First-principles data

Task: estimate the r2SCAN meta-GGA result for α-CdUO<sub>4</sub>.
Answer: electron Frohlich coupling 3.62, electron polaron binding 251 meV, hole Frohlich coupling 2.16, hole polaron binding 146 meV, hole polaron mass 2.6 m_e and mean longitudinal polar phonon 65 meV

Q: What does r2SCAN meta-GGA give for NiAs-type MnSe (P63/mmc)?
A: The volume is 19.7 Å³/atom.
As measured, MnSe (P63mc) has a volume of 24.70 Å³/atom (diffraction).

Task: estimate the r2SCAN meta-GGA result for Y<sub>5</sub>Ni<sub>2</sub>In<sub>4</sub> (Pbam).
Answer: elastic constant (C11) 113 GPa, elastic constant (C12) 45.2 GPa, elastic constant (C13) 56.4 GPa, elastic constant (C22) 132 GPa, elastic constant (C23) 49.1 GPa and elastic constant (C33) 97.7 GPa

Task: estimate the HSE06 hybrid DFT result for Cu3C (P6322).
Answer: calculated band gap 0.00 eV

Task: estimate the r2SCAN+SOC result for holes in ScGaS<sub>3</sub> (Pnma).
Answer: Seebeck coefficient at 600 K (doping 1e+18 per cm³) 705 μV/K, Seebeck coefficient at 600 K (doping 1e+19 per cm³) 507 μV/K, Seebeck coefficient at 600 K (doping 1e+20 per cm³) 313 μV/K and Seebeck coefficient at 600 K (doping 1e+21 per cm³) 141 μV/K

Task: estimate the r2SCAN meta-GGA result for Zr<sub>4</sub>Zn<sub>3</sub> (P6/mmm).
Answer: volume 18.8 Å³/atom

Task: estimate the LDA (VWN) result for NiO (Fm-3m).
Answer: calculated band gap 0.00 eV
When NiO (Fm-3m) is measured, the band gap is 4.3 eV (rocksalt (cubic)).

Q: What does HSE06+SOC give for n-type conduction in HgBeS<sub>2</sub> (Pna2<sub>1</sub>)?
A: The Seebeck coefficient at 900 K (doping 1e+18 per cm³) is -471 μV/K, the Seebeck coefficient at 900 K (doping 1e+19 per cm³) is -277 μV/K and the Seebeck coefficient at 900 K (doping 1e+20 per cm³) is -114 μV/K.

Q: What does r2SCAN+rVV10 give for anti-Ruddlesden-Popper Ba<sub>4</sub>Bi<sub>2</sub>O?
A: The field gradient Vzz (Bi) is -9.70 ×10²¹ V/m², the field gradient's asymmetry (Bi) is 0.00, the quadrupole coupling size (Bi) is 99.0 MHz, the highest NQR line (Bi) is 16.5 MHz, the field gradient Vzz (O) is 4.96 ×10²¹ V/m² and the field gradient's asymmetry (O) is 0.00.

Q: What does r2SCAN meta-GGA give for ZrNbGa<sub>4</sub> (P6/mmm)?
A: The density of states within about 0.2 eV of the Fermi level is 0.896 states/eV per atom.

Task: estimate the r2SCAN+U result for phosphophyllite (Zn<sub>2</sub>Fe(PO<sub>4</sub>)<sub>2</sub>·4H<sub>2</sub>O).
Answer: bulk over shear modulus 2.29, longitudinal sound speed 5.35 km/s, transverse sound speed 2.81 km/s, mean sound speed 3.14 km/s, Debye temperature 442 K and minimum lattice thermal conductivity 1.4 W/(m K)

Task: estimate the r2SCAN meta-GGA result for NbPdS<sub>2</sub> (P6<sub>3</sub>/mmc).
Answer: absorption of a small sphere in water (400 to 700 nm) 13 μm²/μm³ and absorption of a small sphere in water (700 to 1350 nm) 7.7 μm²/μm³

Q: What does r2SCAN+rVV10 give for BaMn<sub>4</sub>Se<sub>8</sub> (R-3m) (remark: metallic, and in good metals electrons carry most of the heat)?
A: The bulk over shear modulus is 3.07, the longitudinal sound speed is 2.97 km/s, the transverse sound speed is 1.42 km/s, the mean sound speed is 1.59 km/s, the Debye temperature is 158 K and the minimum lattice thermal conductivity is 0.36 W/(m K).

Q: What does r2SCAN+rVV10 give for 2H-WS2 (P63/mmc)?
A: The shear modulus is 43 GPa and the Young's modulus is 104 GPa.
Measurements on WS2 (P63/mmc) find a Young's modulus of 302.4 GPa (monolayer).

Q: What does DFT (PBEsol) give for ZnTiTeO6 (P312)?
A: The volume is 11.1 Å³/atom.

Task: estimate the r2SCAN shifted to the HSE06 gap result for CaUO<sub>4</sub> (R-3m).
Answer: onset of direct absorption at 1 per μm 4.13 eV, calculated onset above band gap 0.33 eV, onset of direct absorption at 10 per μm 4.15 eV, direct absorption at 589 nm 0.00 per μm and efficiency of an ideal solar cell 0.5 μm thick by direct absorption 0.0 %

Q: What does HSE06 hybrid DFT give for BaTi<sub>5</sub>O<sub>11</sub> (P2<sub>1</sub>/c)?
A: The calculated band gap is 4.29 eV.

Task: estimate the r2SCAN with HSE06 band edges result for the Hf self-interstitial (Hf<sub>i</sub>) in Ca<sub>2</sub>Hf<sub>7</sub>O<sub>16</sub> (R-3).
Answer: zero phonon line (hole capture at charge +3) 3.44 eV, relaxation energy (hole capture at charge +3) 1.02 eV, mean phonon energy (hole capture at charge +3) 63 meV, classical barrier to nonradiative capture (hole capture at charge +3) 1.43 eV, emission peak if radiative (hole capture at charge +3) 2.42 eV and emission width at 300 K (hole capture at charge +3) 0.65 eV

Task: estimate the HSE06 hybrid DFT result for In<sub>3</sub>P<sub>2</sub>As (P6<sub>3</sub>mc) (remark: doubtful: it includes the strain energy of another functional's geometry).
Answer: energy of formation -0.33 eV/atom

Q: What does r2SCAN meta-GGA give for double perovskite Sr<sub>2</sub>HoTaO<sub>6</sub>?
A: The volume is 14.0 Å³/atom.

Q: What does r2SCAN meta-GGA give for ScHfIr (Pnma)?
A: The states at the Fermi level is 0.88 per eV per atom.

Q: What does r2SCAN meta-GGA give for Y<sub>6</sub>PtO<sub>12</sub> (R-3) (600 K)?
A: The median free path (heat carriers) is 14 nm, the median speed (heat carriers) is 3.2 km/s and the median lifetime (heat carriers) is 4.2 ps.

Q: What does r2SCAN meta-GGA give for Tb<sub>2</sub>Ni<sub>2</sub>Sn (Immm)?
A: The interband ε2 (0.5 eV) is 43, the interband ε2 (0.75 eV) is 34, the interband ε2 (1 eV) is 32, the interband ε2 (1.25 eV) is 28, the interband ε2 (1.5 eV) is 25 and the interband ε2 (2 eV) is 19.

Q: What does HSE06 hybrid DFT give for substitutional In at the SiO<sub>2</sub>/Si(110) interface, Si site, graded interface model (1.59×10¹⁴ cm⁻²) (remark: an idealized interface; this method failed its lab check)?
A: The segregation energy (from the interior of Si) is -0.40 eV.